Calculated properties

Crystal & Space group & System & Method & Remark & Bulk elastic modulus [GPa] & observed \\
\hline
TiTaNb4Mn9Sn5 & I-4 & - & r2SCAN meta-GGA & - & 116 & - \\
SrCo2Si (strontium cobalt silicide) & R-3m & - & r2SCAN meta-GGA & - & 85 & - \\
Sr2LaZn6 intermetallic & P6/mmm & - & r2SCAN meta-GGA & - & 45 & - \\
Y2Ni2O7 & Fd-3m & - & PET-OMAD-S (machine-learned potential) & - & 201 & - \\
C8H12ClCu & P-1 & - & r²SCAN+rVV10 & - & 10 & - \\
NaVSi2O6 & C2/c & - & r²SCAN+U & - & 126 & bulk modulus = 114.7 GPa (single crystal, single-crystal XRD in diamond-anvil cell to 11 GPa) \\
Hf2ZrIn3 & Cmmm & - & r2SCAN meta-GGA & - & 104 & - \\
CsHf2(AsO4)3 & R-3c & - & r2SCAN meta-GGA & - & 94 & - \\
SrCu2SiS4 & I-42m & - & PET-OMAD-S (machine-learned potential) & - & 62 & - \\
VMnGa5 intermetallic & Cmmm & - & r2SCAN meta-GGA & - & 108 & - \\
Ni3PdIn4 & Im-3m & - & DFT (PBEsol) & - & 138 & - \\
NiRh2F12 (nickel rhodium fluoride) & P-1 & - & r²SCAN+U+rVV10 & - & 31 & - \\
Cs2NiF4 & I4/mmm & - & r2SCAN meta-GGA & - & 39 & - \\
TiRuCN & R-3m & - & PET-OMAD-S (machine-learned potential) & - & 259 & - \\
Sc3AuIn2 intermetallic & P4/mmm & - & HSE06 hybrid DFT & doubtful: it relaxed to a cell whose proportions differ from the given one's by over 8% & 81 & - \\
Ni5Ge3 & Cmmm & - & r2SCAN meta-GGA & - & 181 & - \\
Co5Ga3 intermetallic & Cmmm & - & r2SCAN meta-GGA & - & 192 & - \\
MoCo3Si2 (molybdenum cobalt silicide) & P4/mmm & lattice parameters set to MoRu3Si2 values & DFT (PBEsol) & - & 109 & - \\
CrVF6 & R-3 & - & r²SCAN+U & - & 39 & - \\
MgZn3S4 & I-42m & - & r2SCAN meta-GGA & - & 73 & - \\
Sc12MgCo5 intermetallic & Immm & - & r2SCAN meta-GGA & - & 70 & - \\
Mn4Co3 intermetallic & R-3 & - & r2SCAN meta-GGA & - & 170 & - \\
SrMn2Ge2 & I4/mmm & - & r2SCAN meta-GGA & - & 63 & - \\
ScAuGe (scandium gold germanide) & P6_3mc & - & r2SCAN meta-GGA & - & 112 & - \\